Computed values

Compound & Space group & System & Method & Remark & Result & experimental value \\
\hline
VGaF$_6$ & R-3, No. 148 & - & r2SCAN+U & - & average Bader volume of Ga 6.4 Å3; average Bader volume of V 7.8 Å3; average Bader volume of F 13.7 Å3 & - \\
Hg$_2$GeSiP$_4$ & I-4, No. 82 & - & r2SCAN & - & maximum Pockels coefficient r$_{max}$ 5.68 pm/V; (n³r)_max 269 pm/V; maximum electro-optic figure of merit n³r/ε (ε along the field) 15.5 pm/V & - \\
HfZnMgO$_4$ & Imma, No. 74 & F$_{\mathrm{O}}$ center (next to 2 Hf, 1 Mg and 1 Zn), substitution level 1/16 & PBEsol & - & calculated widest band gap in the vicinity of the Fermi level 3.070 eV; calculated E$_{LUMO}$ − E$_{HOMO}$ 0.000 eV & - \\
zirconia & Pca2$_1$, No. 29 & Zn$_{\mathrm{Zr}}$ center, in the growth limit that most favours this defect & r2SCAN with HSE06 band edges & further charges may be stable & E$_{form}$ (E$_F$ at midgap) 0.57 eV & - \\
Y$_2$LaNa$_3$Te$_6$ & C2/m, No. 12 & - & r2SCAN+rVV10 shifted to the HSE06 gap & - & calculated optical absorption onset relative to E$_g$ 0.89 eV; direct optical absorption onset E$_{onset}$ at 10 μm⁻¹ 2.96 eV; α$_{dir}$(589 nm) 0.00 per μm; η$_{max}$ of an ideal 0.5 μm thick solar cell (direct transitions only) 5.3 % & - \\
Rh$_2$Y$_6$AsTe$_3$ & C2/m, No. 12 & - & r2SCAN+rVV10 & - & average Bader volume of Y 16.2 Å3; average Bader volume of Rh 33.5 Å3; average Bader volume of As 33.4 Å3; average Bader volume of Te 40.0 Å3 & - \\
Pd2B & C2/m & - & SevenNet-0 (machine-learned potential) & doubtful: it relaxed to a cell whose proportions differ from the given one's by over 8% & cell volume per atom 12 A^3/atom & Pd2B (Pnnm): volume = 12.47 Å³/atom (diffraction) \\
dicalcium hexaborate & P2$_1$/c, No. 14 & - & r2SCAN shifted to the HSE06 gap & - & direct optical absorption onset E$_{onset}$ at 1 μm⁻¹ 8.17 eV; calculated optical absorption onset relative to E$_g$ 0.65 eV; direct optical absorption onset E$_{onset}$ at 10 μm⁻¹ 8.81 eV; α$_{dir}$(589 nm) 0.00 per μm; η$_{max}$ of an ideal 0.5 μm thick solar cell (direct transitions only) 0.0 % & - \\
CdSrRaSb$_2$ & Cmc2$_1$, No. 36 & Bi$_{\mathrm{Sb}}$ center (8-fold site), substitution level 1/12 & HSE06 & - & calculated widest band gap in the vicinity of the Fermi level 0.955 eV; calculated E$_{LUMO}$ − E$_{HOMO}$ 0.955 eV & - \\
Mg$_2$TeSe & R3m, No. 160 & Cu$_{\mathrm{i}}$ center & the study of a defect (r2SCAN+rVV10, against HSE06's band edges, with one trapped carrier's self-interaction removed) & - & E$_f$(defect) at E$_F$ = (E$_V$ + E$_C$)/2 for the most favorable chemical potentials 1.02 eV; interstitial E$_f$ at E$_F$ = E$_g$/2 (elemental chemical potential) 1.02 eV & - \\
CaNb2F12 & C2 & - & r2SCAN+rVV10 & - & electron density-of-states effective mass 23 m_0; effective DOS N$_c$ (T = 300 K) 2.7e+21 cm^-3; splitting between the lowest and second-lowest conduction bands 0.00 eV; hole eff. mass 47 m_0; effective mass of holes within the layers 37 m_0; density of states effective mass of holes 31 m_0 & - \\
Sn$_2$Sr$_4$Se$_9$ & Pbam, No. 55 & - & an independent-particle absorption spectrum (r2SCAN+rVV10, shifted to HSE06's gap) & - & calculated offset of the absorption edge above E$_g$ 0.29 eV; birefringence at 589 nm 0.636; 589 nm refractive index 3.16 & - \\